Calculated properties

r²SCAN+U+rVV10 shifted to the HSE06 gap predicts that CsNaFe2I8 [P-3] has a theoretical optical absorption onset relative to E$_g$ of 0.08 eV, a direct absorption onset at α = 10 μm⁻¹ of 2.54 eV, a linear absorption coefficient (direct transitions, 589 nm) of 0.00 per μm and an ideal solar conversion efficiency of a 0.5 micron thick PV cell without phonon-assisted absorption of 13.8 %.

HSE06 with spin–orbit coupling gives holes in the valence band of delta′-SrSiO$_3$ (remark: The holes are so heavy that they may hop rather than move in bands, which the calculation assumes) a peak relaxation-time-normalized power factor at 300 K of 7.1 ×10¹⁰ W/(m K² s), a peak relaxation-time-normalized power factor at 600 K of 7.0 ×10¹⁰ W/(m K² s) and a peak relaxation-time-normalized power factor at 900 K of 6.4 ×10¹⁰ W/(m K² s).

r2SCAN predicts that Pd2In2O7 [Fd-3m] (at 300 K) has a heat-carrier mean free path (median) of 180 nm, a median group velocity v$_g$ of the heat carriers of 3.6 km s⁻¹ and a median relaxation time of heat-carrying phonons of 29 ps.

r²SCAN+U shifted to the HSE06 gap predicts that quadruple perovskite Fe4Cu3DyO12 has a linear absorption coefficient (direct transitions, 589 nm) of 3.3 per μm and an ideal solar conversion efficiency of a 0.5 micron thick PV cell without phonon-assisted absorption of 21.3 %.

r2SCAN gives GaOF [No. 62] a ΔH$_f$ of -2.43 eV atom⁻¹.

mBEEF predicts that Ta$_2$C (tantalum carbide) [No. 166] (at the lattice parameters of Zr$_2$C) has an electronic density of states near the Fermi level (within about 0.2 eV) of 0.449 states/eV per atom and an average Fermi velocity of 3.209 10⁵ m/s.

HSE06 with spin–orbit coupling gives electrons in NaLiSi2O5·2H2O [C2/c] a Seebeck coefficient at 300 K and a carrier concentration of 1e+18 cm⁻³ of -408 μV K⁻¹, a Seebeck coefficient at 300 K and a carrier concentration of 1e+19 cm⁻³ of -217 μV K⁻¹ and a Seebeck coefficient at 300 K and a carrier concentration of 1e+20 cm⁻³ of -70 μV K⁻¹.

r2SCAN gives ScZrCo$_2$Al intermetallic [No. 44] a Zr quadrupolar coupling magnitude of 19.1 MHz, a highest Zr NQR frequency of 5.57 MHz, a main component V$_{zz}$ of the EFG tensor at Co of -0.73 ×10²¹ V/m², a quadrupole asymmetry parameter for cobalt of 0.97, a Co quadrupolar coupling magnitude of 7.39 MHz and a highest Co NQR frequency of 1.42 MHz.

optB88-vdW gives NiCr$_2$TiO$_6$ (nickel chromium titanium oxide) [No. 146] a magnetic moment of 0.40 μ_B/atom.

r²SCAN+rVV10 gives In$_2$SnTe$_2$ (indium tin telluride) [No. 12] a CIELAB lightness of 83, a CIE 1976 a* coordinate of 0.00, a b* of 0.00 and a C* of 1.

r²SCAN+U predicts that MnInF5 [C2/c] has a mean atomic volume of 14.8 Å³ per atom.

r²SCAN+rVV10 gives HfTa$_2$O$_3$(PO$_4$)$_2$F$_2$ [No. 7] a bulk modulus of 49 GPa.

HSE06 predicts that Mg$_3$V$_5$O$_4$(BO$_3$)$_4$ [No. 1] has a theoretical band-gap energy of 1.37 eV.

r2SCAN predicts that Sc$_3$RuAl$_3$Sn$_2$ intermetallic [No. 189] has a reflectance (λ = 450 nm) of 53 %, a reflectance (λ = 550 nm) of 45 %, a reflectance (λ = 633 nm) of 45 % and a reflectance (λ = 650 nm) of 47 %.

r²SCAN+SOC predicts that Sr$_3$Mg$_3$In$_8$ intermetallic [No. 71] has an electronic density of states near the Fermi level (within about 0.4 eV) of 0.325 states/eV per atom.

r²SCAN+rVV10 with HSE06 band edges gives the gadolinium orthogallate (001) [Pnma]/silicon(100) [Fd$\bar{3}$m] interface, lattice match 3 (remark: 4f levels left out) a VBO (GdGaO$_3$ relative to Si) of -3.52 eV and a CBO (GdGaO$_3$ relative to Si) of 1.18 eV.

r²SCAN with spin–orbit coupling gives Ba$_3$Sr$_3$Sb$_2$N$_2$ [No. 194] (remark: The undoped crystal's own electrons and holes change the coefficient by 10 μV/K or more up to 10¹⁸ per cm³ at 900 K, and the second set's often at heavier doping and lower temperature too. Those values hang on the gap, and on giving electrons and holes the same relaxation time. r2SCAN usually makes a gap too narrow. HSE06 gives these bands a gap of 1.25 eV) a Seebeck coefficient S$_a$ of the undoped material at 900 K of -112 μV K⁻¹, an undoped c-axis Seebeck coefficient at 600 K of 225 μV K⁻¹ and an undoped c-axis Seebeck coefficient at 900 K of 141 μV K⁻¹.

r²SCAN+rVV10 with HSE06 band edges gives Fd-3m NdMg2(111) on P63/mmc K3Sb(0001) (remark: this method failed a lab check: a barrier's change between two metals on one substrate; 4f levels left out) a barrier height Φ$_{Bn}$ of -0.360 eV and a barrier height Φ$_{Bp}$ of 1.23 eV.

r²SCAN+rVV10 shifted to the HSE06 gap gives C$_{20}$H$_8$F$_{10}$O$_4$ [No. 2] an index of refraction at 589 nm along a principal axis tilted 46° from a of 1.67, a n(589 nm) at 24° from the b axis of 1.81 and a refractive index at 589 nm at 27° to the c axis of 1.97.

r2SCAN gives NdIrSi$_3$ (neodymium iridium silicide) [No. 107] a hyperbolic bandwidth of 0.00 eV, a CIELAB chroma C*$_{ab}$ of 2, a CIELAB lightness of 78, a CIELAB a* of 1, a b* of 2 and a smallest principal value of ħω_p of 3.93 eV.

r2SCAN gives a Mg substitutional on Al paired with a Ge substitutional on Al in AlN (aluminum nitride) a (+/0) thermodynamic transition level above the valence band edge of -0.16 eV and a (0/2−) thermodynamic transition level above the valence band edge of 4.60 eV.

r2SCAN predicts that MnPd12Ga3 [P4/mmm] has a maximum spin moment within an atomic sphere of 4.10 μB.

r²SCAN+U gives Cs$_3$Li$_2$NpBr$_9$ (cesium lithium neptunium bromide) [No. 164] a VBM-referenced center of mass of the occupied Br 4p partial DOS of -1.45 eV.

r2SCAN gives Ba2Zn2ClF7 [P21/m] a mean atomic volume of 15.8 Å³ per atom. When it is measured, the volume is 15.92 Å³/atom (diffraction).

HSE06 predicts that MnGeCl$_4$ [No. 12] has a theoretical band gap of the monolayer of 4.14 eV.

r²SCAN+U predicts that Sr$_2$NiTeO$_6$ [No. 14] has an electron band mass of 0.43 m₀.

r²SCAN with the gap of HSE06, with independent particles predicts that ordered Hf$_{0.5}$Ti$_{0.5}$O$_2$ [No. 29] has an extinction coefficient k of the film at 365 nm of 0.00 and a n$_{film}$(365 nm) of 2.45.

PBEsol gives a Cr substitutional on vanadium in V$_2$W intermetallic [No. 139] (1 of 18 replaced) an electronic density of states near the Fermi level (within about 0.4 eV) of 1.119 states/eV per atom.

r2SCAN predicts that Co$_2$NiGa$_3$ intermetallic [No. 123] has a logarithmic derivative of the magnetic moment with respect to volume of 2.12 and a bulk modulus of elasticity of 177 GPa.

HSE06 predicts that Sn$_2$P$_2$S$_6$ [No. 148] has a theoretical band-gap energy of 2.09 eV.

r2SCAN predicts that CoNi$_4$Pt$_3$ intermetallic [No. 12] has a Co 3d projected DOS at the Fermi level (states/eV per Co atom) of 0.80, a Ni 3d projected DOS at the Fermi level (states/eV per Ni atom) of 0.73 and a Pt 5d projected DOS at the Fermi level (states/eV per Pt atom) of 0.46.

rVV10 gives Ag$_2$IrBr$_6$ (silver iridium bromide) [No. 148] a lowest zone-center optical phonon frequency (negative if imaginary) of 32.26 1/cm.